DFT results

[DFT (r2SCAN)] CaAl₂Ge₂ (P6₃/mmc): volume = 21.7 Å³/atom; vs experimental value: CaAl2Ge2 (P-3m1): volume = 21.68 Å³/atom (293 K, diffraction)
[DFT (r2SCAN)] TaNbAsP (Pmm2), -1% biaxial strain in the (001) plane: volume = 16.5 Å³/atom
[r2SCAN+U] CaFeGaO4 (Cmcm): volume = 13.0 Å³/atom
[DFT (r2SCAN)] Ca3SiAs4 (Pnma): volume = 24.2 Å³/atom
[r2SCAN+D4] AlB2-type CrB₂: volume = 7.7 Å³/atom; vs experimental value: volume = 7.82 Å³/atom (diffraction)
[DFT (r2SCAN)] Zr3PdPt2Al3 (P-62m): volume = 17.7 Å³/atom
[TM] Sn2PbSi (P-6m2) (remark: doubtful: the cell isn't fully relaxed): volume = 31.8 Å³/atom
[r2SCAN+rVV10] C17H16HgO2S2 (P21): volume = 10.2 Å³/atom
[DFT (r2SCAN)] RuTeSe (Fdd2): volume = 20.9 Å³/atom
[DFT (r2SCAN)] MgPd₂Zn₂ (P4/mbm): volume = 15.2 Å³/atom
[DFT (r2SCAN)] La₃Au₂Ge₄ (C2/m): volume = 23.9 Å³/atom
[PBE+D3] cubic HgTe (F4̄3m): volume = 35.0 Å³/atom; vs experimental value: volume = 33.50 Å³/atom (diffraction)
[r2SCAN+rVV10] Al₂SnAs₂ (P2₁/c): volume = 24.1 Å³/atom
[EAM (force field)] AgPtCu₂ (P2/c): volume = 13.7 Å³/atom
[r2SCAN+U] CaLaBiFeO₆ (Pc): volume = 13.4 Å³/atom
[DFT (r2SCAN)] Nd2Fe15Co2 (R-3m): volume = 14.1 Å³/atom
[hybrid DFT (HSE06)] IrNiCu₄ (P4/mmm): volume = 12.1 Å³/atom
[DFT (PBEsol)] Zr₆AlCrO₂ (Amm2), pressure: 8 GPa: volume = 15.6 Å³/atom
[r2SCAN+rVV10] Cs₂RbScCl₆ (Fm3̄m): volume = 33.5 Å³/atom
[DFT (PBEsol)] CsInBiH (P3m1), -1% isotropic strain within the (0001) plane: volume = 31.9 Å³/atom
[DFT (PBEsol)] Ni2Ga2Al (P-3m1): volume = 13.4 Å³/atom
[DFT (r2SCAN)] Ti₂Co₂Ga (Immm): volume = 13.5 Å³/atom
[r2SCAN+rVV10] ZnInTe (Cm): volume = 28.4 Å³/atom
[AM05] dhcp La (P6₃/mmc): volume = 34.5 Å³/atom; vs experimental value: volume = 37.42 Å³/atom (diffraction)
[rVV10] h-BN (P6₃/mmc), uniaxial strain ε = -0.75% along [11̄00]: volume = 9.1 Å³/atom; vs experimental value: unstrained BN (P63/mmc): volume = 9.04 Å³/atom (diffraction)
[EAM (force field)] TaMo5 (Cmmm): volume = 15.9 Å³/atom
[DFT (r2SCAN)] CaPd₄AuSn₂ (R3̄m): volume = 18.0 Å³/atom
[r2SCAN+U+rVV10] Ti₃SeBr₇ (P3): volume = 27.0 Å³/atom
[r2SCAN+rVV10] Sr₂Zn₂Bi₃ (Cmcm): volume = 29.3 Å³/atom
[DFT (r2SCAN)] Rh₅Sn₃ (Cmmm), -1.2% isotropic strain within the (001) plane: volume = 15.8 Å³/atom
[DFT (r2SCAN)] Ca2CuO2Br (R-3m): volume = 19.0 Å³/atom
[DFT (PBEsol)] TaRuAl (Cmcm): volume = 15.5 Å³/atom